{"formula": "Sr3(PO4)2", "sg": "Cmce", "xc": "r2SCAN meta-GGA", "formation energy from the elements [eV atom⁻¹]": -3.11, "measured": "Sr3(PO4)2 (R-3m): formation enthalpy = -987.3 kcal/mol, or -3.293 eV/atom (298 K)"}
{"formula": "MnPd4Au", "sg": "C2/m", "xc": "r2SCAN meta-GGA", "net magnetization [Bohr magnetons per atom]": 0.00}
{"formula": "Si5Ge6C", "sg": "P3m1", "case": "+1.5% [0001] uniaxial strain, lateral dimensions fixed", "xc": "SOGGA", "elastic strain energy [meV per atom]": 2.572, "applied uniaxial stress (σ > 0 for tension) [GPa]": 2.817}
{"formula": "ordered MgTe0.5Se0.5", "sg": "R3m", "xc": "a fit to the RPA's screening (on r2SCAN's bands)", "screening wave vector [Å⁻¹]": 1.11}
{"formula": "Sc2AlSnC", "sg": "P4/mmm", "xc": "r2SCAN meta-GGA", "normalized first moment of the occupied Sn 5p projected density of states about EF [eV]": -2.98, "occupation n_2p per C atom": 3.6, "normalized first moment of the occupied C 2p projected density of states about EF [eV]": -3.84}
{"formula": "C20H26N10O14", "sg": "P-1", "xc": "r2SCAN+rVV10", "E above hull [meV per atom]": 465, "E_coh [eV atom⁻¹]": 4.53, "mass density [g/cm3]": 1.73}
{"formula": "MgGeO3", "sg": "Cc", "xc": "r2SCAN meta-GGA", "V/N [Å^3/atom]": 13.9, "measured": "MgGeO3 (C2/c): volume = 10.88 Å³/atom (293 K, diffraction)"}
{"formula": "Zr3Sb", "sg": "I-4", "case": "(101) slab", "xc": "r2SCAN meta-GGA", "specific surface energy [J/m2]": 1.60}
{"formula": "W3Te2Se4", "sg": "P-6m2", "case": "F on Te's site", "xc": "DD-RSH-CAM", "(+/0) donor level above the valence band [eV]": 1.08, "(+/0) donor level below the conduction band [eV]": 0.05}
{"formula": "HgRe2O8", "sg": "P-3", "xc": "HSE06 hybrid DFT", "computed bandgap energy [eV]": 4.40}
{"formula": "Y2CoInC", "sg": "P4/mmm", "xc": "r2SCAN meta-GGA", "d ln μ/d ln V of the magnetic moment μ": 1.25, "inverse volume compressibility [GPa]": 93.8}
{"formula": "Ba2ZnTeO6", "sg": "Fm-3m", "case": "600 K", "xc": "r2SCAN meta-GGA", "frequency at 50% cumulative lattice thermal conductivity for 100 nm grains [cm⁻¹]": 84, "frequency at 90% cumulative lattice thermal conductivity for 100 nm grains [cm⁻¹]": 524}
{"formula": "CrPd12In3", "sg": "P4/mmm", "xc": "r2SCAN meta-GGA", "D(EF) [per eV per atom]": 0.73}
{"formula": "Ba4MgRe2O12", "sg": "R3m", "xc": "r2SCAN meta-GGA", "hole eff. mass (ab plane) [m_e]": 3.9, "hole eff. mass (c direction) [m_e]": 27}
{"formula": "AlGaB2Sb3As", "sg": "Pm", "xc": "TASK", "CBM effective mass [m_e]": 0.11}
{"formula": "Sc2TaRu3", "sg": "Cmmm", "xc": "r2SCAN meta-GGA", "DOS(EF) (with SOC) [per eV per atom]": 0.28, "E_coh with spin-orbit coupling [eV atom⁻¹]": 6.33}
{"formula": "CoAu3Al6", "sg": "P3m1", "xc": "r2SCAN meta-GGA", "modulus of rigidity (G) [GPa]": 55.8, "Young's modulus (Y) [GPa]": 146, "Poisson ratio (ν)": 0.31, "mass density [g/cm3]": 8.28, "inverse volume compressibility [GPa]": 129, "elastic anisotropy (universal index)": 0.61}
{"formula": "alpha-HgS", "case": "(11-20)-plane biaxial strain: -0.8%", "xc": "PET-MAD-S 1.6+D3(BJ) (machine-learned potential)", "frequency of the lowest Γ-point optical mode (negative values denote imaginary frequencies) [cm⁻¹]": 39.97}
{"formula": "Ti2ZnN MAX phase", "case": "-1.2% strain applied along the [1-100] axis", "xc": "r2SCAN meta-GGA", "frequency of the lowest Γ-point optical mode (negative values denote imaginary frequencies) [cm⁻¹]": 84.35}
{"formula": "Y2Au4Zn5", "sg": "Fmmm", "xc": "r2SCAN meta-GGA", "occupation n_4d per Y atom": 2.4, "normalized first moment of the occupied Y 4d projected density of states about EF [eV]": -2.55, "occupation n_5d per Au atom": 9.7, "normalized first moment of the occupied Au 5d projected density of states about EF [eV]": -5.17, "occupation n_3d per Zn atom": 10, "normalized first moment of the occupied Zn 3d projected density of states about EF [eV]": -7.60}
{"formula": "MoTe", "sg": "P63/m", "xc": "DFT-LDA", "V/N [Å^3/atom]": 36.8}
{"formula": "MnFe2Sb2(PO4)6", "sg": "R-3", "xc": "HSE06 hybrid DFT", "optical permittivity ε_opt": 2.96, "real part of the refractive index": 1.72, "n_max − n_min": 0.007, "below-gap reflectance": 0.070, "electronic contribution to the polarizability [Å³ per formula unit]": 41.5}
{"formula": "La2PbSb", "sg": "Cmcm", "xc": "r2SCAN+rVV10", "shortest La–Sb bond length [Å]": 3.14, "nearest-neighbour Pb–Pb distance [Å]": 3.27}
{"formula": "P6322 Ni3N(11-21) on P-1 In4Sn3O12(100), fit 2", "xc": "r2SCAN+rVV10", "shortest nearest-neighbour distance across the interface [Å]": 1.94, "interfacial dipole shift [eV]": 0.100}
{"formula": "LaTi(PO4)2", "sg": "C2", "case": "300 K", "xc": "r2SCAN+U", "median free path of the heat carriers [nm]": 13, "median group velocity of heat-carrying phonons [km/s]": 2.9, "median lifetime of the phonons responsible for heat conduction [ps]": 4.2}
{"formula": "Fe3Sb(PO4)6", "sg": "R3", "case": "Sb-121 Mossbauer data", "xc": "r2SCAN meta-GGA", "isomer shift (IS) at the Sb site relative to InSb [mm/s]": 10.21, "nuclear quadrupole coupling constant of antimony [mm/s]": 0.09, "zz component of the Sb electric-field-gradient tensor in its principal axis system [×10²¹ V/m²]": -0.21, "EFG asymmetry parameter η at the Sb site": 0.00}
{"formula": "WPt5", "sg": "P-62m", "xc": "r2SCAN meta-GGA", "color coordinate L*": 83, "CIELAB a* (+ red, − green)": 0.00, "yellowness (b*)": 1, "CIELAB chroma C*": 1}
{"formula": "Cs2LiScBi2", "sg": "Ibam", "xc": "r2SCAN+rVV10", "mh* (∥ a) [m_e]": 0.49, "hole eff. mass (c direction) [m_e]": 0.63, "b-axis hole effective mass [m_e]": 17}
{"formula": "OF2", "sg": "Pnma", "xc": "HSE06+D3", "computed minimum direct energy gap [eV]": 6.27, "mass density [g/cm3]": 1.74, "decomposition energy (negative if stable) [meV per atom]": 75}
{"formula": "C12H13F3N2O5", "sg": "P1", "xc": "r2SCAN+rVV10", "ratio of bulk modulus to shear modulus": 2.68, "longitudinal wave speed cL [km/s]": 3.95, "transverse elastic wave velocity vt [km/s]": 1.97, "average acoustic velocity [km/s]": 2.21, "Debye temperature (ΘD) [K]": 316, "theoretical minimum κL [W/m·K]": 1.0}
{"formula": "Bi4SnTe7", "sg": "P-3m1", "xc": "r2SCAN+rVV10 and r2SCAN", "αe": 0.335, "electron polaron binding energy [meV]": 4.8, "electron polaron effective mass [m_e]": 0.17, "average longitudinal optical (LO) phonon energy [meV]": 14}
{"formula": "Y6SnSb5", "sg": "C2/m", "xc": "r2SCAN+rVV10", "computed bandgap energy [eV]": 0.00}